* MgScTa2N4 (P2/m): DFT (r2SCAN) formation enthalpy -1.50 eV/atom
* C7H8CdN4O5S (P21): r2SCAN+rVV10 V/N 10.0 Å³ per atom
* rhombohedral Hf2In2N (R-3m), under 4 GPa: HSE12 average DOS within approximately ±0.2 eV of the Fermi level 0.274 states/eV per atom
* AgCuPdF6 (P42nm): DFT (r2SCAN) shortest Cu–F bond length 1.92 Å, shortest Pd–F bond length 2.10 Å, shortest Ag–F bond length 2.22 Å
* CaGa2As2 (P63/mmc): r2SCAN + spin-orbit coupling (remark: The undoped crystal's own electrons and holes change the coefficient by 10 μV/K or more up to 10¹⁸ per cm³ at 600 K and up to 10¹⁹ at 900 K, and the second set's often at heavier doping and lower temperature too. Those values hang on the gap, and on giving electrons and holes the same relaxation time. r2SCAN usually makes a gap too narrow. HSE06 gives these bands a gap of 0.47 eV) intrinsic a-axis conductivity per unit relaxation time (σa/τ) at room temperature 0.0058 ×10¹⁸ per Ω m s, intrinsic a-axis conductivity per unit relaxation time (σa/τ) at T = 600 K 0.19 ×10¹⁸ per Ω m s, intrinsic a-axis conductivity per unit relaxation time (σa/τ) at T = 900 K 0.84 ×10¹⁸ per Ω m s, intrinsic c-axis conductivity normalised by the relaxation time τ at 600 K 0.57 ×10¹⁸ per Ω m s, intrinsic c-axis conductivity normalised by the relaxation time τ at 900 K 2.2 ×10¹⁸ per Ω m s
* monoclinic Ba2NpO5 (C2/c): DFT (r2SCAN) magnetic moment 0.00 μB/atom
* trigonal Bi2Sn2Te2S3 (P-3m1): r2SCAN+rVV10 modulus of rigidity 21.9 GPa, Young's modulus 54.8 GPa, Poisson coefficient 0.25, crystallographic density Dx 6.53 g/cc, K 35.1 GPa, universal anisotropy index A^U 1.2
* In2SeS, sheet, two layers, parallel, S over a hollow: r2SCAN+rVV10 computed energy band gap 1.60 eV
* tetragonal Cs2TaOF5 (I4mm): r2SCAN+D3(BJ)-ATM frequency of the lowest Γ-point optical mode (negative values denote imaginary frequencies) 33.53 cm⁻¹, average high-frequency dielectric constant 2.175, orientationally averaged refractive index in the long-wavelength limit 1.475, Δn (ne − no) 0.036
* tetragonal AgInGeS4 (I-4), at T = 300 K: r2SCAN+rVV10 median heat-carrier MFP 40 nm, v_median of heat-carrying phonons 1.7 km/s, κ-weighted median phonon relaxation time 21 ps
* tetragonal Sm2Ti2O5S2 (I4/mmm), point defect Va_Ti, optimal growth conditions for forming the defect: r2SCAN with HSE06 band edges formation energy with the Fermi level at midgap 3.93 eV
* hexagonal BaFe2Al9 (10-10) (P6/mmm), half a layer of BaAl termination above 2 Al: DFT (r2SCAN) azimuthally averaged tensile surface stress 0.6 N/m
* rhombohedral barium hexafluoroplumbate(IV) (R-3): DFT (r2SCAN) ratio of bulk to shear moduli (K/G) 1.78, speed of longitudinal sound waves 3.43 km/s, transverse speed of sound 1.94 km/s, average sound velocity 2.16 km/s, ΘD 260 K, minimum lattice thermal conductivity κ_min 0.67 W/(m·K)
* monoclinic BaTiV2O8 (C2/m): DFT (r2SCAN) electron Fröhlich parameter αe 3.26, polaron binding energy for electrons 233 meV, electron-polaron mass m_pol 2.7 m_e, hole–LO-phonon Fröhlich coupling αh 4.94, stabilisation energy of the hole polaron 368 meV, mean LO phonon frequency ωLO 70 meV
* orthorhombic Zr4GeC2 (130) (Cmcm): r2SCAN+rVV10 workfunction 3.86 eV
* trigonal ordered Ge0.5Si0.5O2 (P3_121), point defect P_Si, optimal growth conditions for forming the defect: r2SCAN with HSE06 band edges formation energy with the Fermi level at midgap -0.41 eV
* orthorhombic NbIrB3 (Cmcm): DFT (r2SCAN) Fermi-level DOS projected onto Nb 4d orbitals (per eV per Nb atom) 0.60, Fermi-level DOS projected onto Ir 5d orbitals (per eV per Ir atom) 0.35, Fermi-level DOS projected onto B 2p orbitals (per eV per B atom) 0.078
* tetragonal YTi2Fe3 (P4/mmm): hybrid DFT (HSE06) computed energy band gap 0.00 eV
* triclinic C10H4F4O2 (P-1): r2SCAN+rVV10 conduction-band effective mass 1.90 m_e
* orthorhombic terbium diantimonide (Cmce): r2SCAN+rVV10 DOS at EF with SOC 0.24 per eV per atom
* tetragonal Ba2Rh4InSb3 (P-4m2): DFT (r2SCAN) plasma frequency ωp 3.40 eV, RMS Fermi velocity 3.98 ×10⁵ m/s, ρ0λ product 18.7 ×10⁻¹⁶ Ω m², minimum plasma frequency 2.48 eV, maximum plasma energy ħω_p 3.77 eV, product of bulk resistivity and mean free path (ρ0λ) along the optimal axis 15.2 ×10⁻¹⁶ Ω m²
* orthorhombic Ti4NiRu3 (Pmmm): DFT (r2SCAN) relative change in magnetic moment per unit volumetric strain, (dM/M)/(dV/V) 1.25, K 210 GPa
* rhombohedral BaRa2Sc3Si3H3 (R3): rMS-RPBEl V/N 25.9 Å³ per atom
* orthorhombic BaHfSe3 (010) (Cmcm), d_slab = 10.7 Å: HISS+SOC computed minimum direct band gap 1.450 eV
* orthorhombic Ba2YInTe5 (Cmc2_1): hybrid DFT (HSE06) computed energy band gap 1.45 eV; vs lab value: band gap = 1.36 eV (powder, diffuse reflectance)
* Zr3Mn2Ga6 (Pmmn): DFT (r2SCAN) average Bader volume of Zr 15.4 Å3, average Bader volume of Mn 14.1 Å3, average Bader volume of Ga 18.8 Å3
* monoclinic Cs2TiCl4Br2 (C2/m), using the Cs2HfCl4Br2 cell parameters: DD-RSH-CAM+SOC computed minimum direct band gap 4.981 eV
* monoclinic Fe9Ir3B4 (Pm): DFT (r2SCAN) formation enthalpy -0.20 eV/atom
* orthorhombic TiWCo5Pt (Pmm2): DFT (PBEsol) frequency of the lowest Γ-point optical mode (negative values denote imaginary frequencies) 120.2 cm⁻¹
* Ag2HgSiS3Se (Cm): MACE-MPA-0 (machine-learned potential) frequency of the lowest Γ-point optical mode (negative values denote imaginary frequencies) 20.69 cm⁻¹
* hexagonal LaPtSnH2 (P6_3/mmc): DFT (r2SCAN) plasma frequency ωp 4.20 eV, RMS Fermi velocity 6.82 ×10⁵ m/s, ρ0λ product 19.7 ×10⁻¹⁶ Ω m², minimum plasma frequency 3.38 eV, maximum plasma energy ħω_p 5.48 eV, product of bulk resistivity and mean free path (ρ0λ) along the optimal axis 12.3 ×10⁻¹⁶ Ω m²
* ZnIr2Se4 (Fd-3m): DFT (r2SCAN) ∂Eg/∂p 11.1 meV/GPa, computed derivative of the band gap with respect to ln V -1.12 eV, computed volume deformation potential of the minimum direct band gap -0.80 eV, K 101 GPa